[GGA-PBEsol] CsBr [P6_3/mmc, #194], P63/mmc symmetry prior to optimization: entropy at 298.15 K = 116.20 J/(mol K); vs observed: CsBr (Pm-3m): standard entropy 113.1 J/(mol K) (298.15 K, evaluated compilation)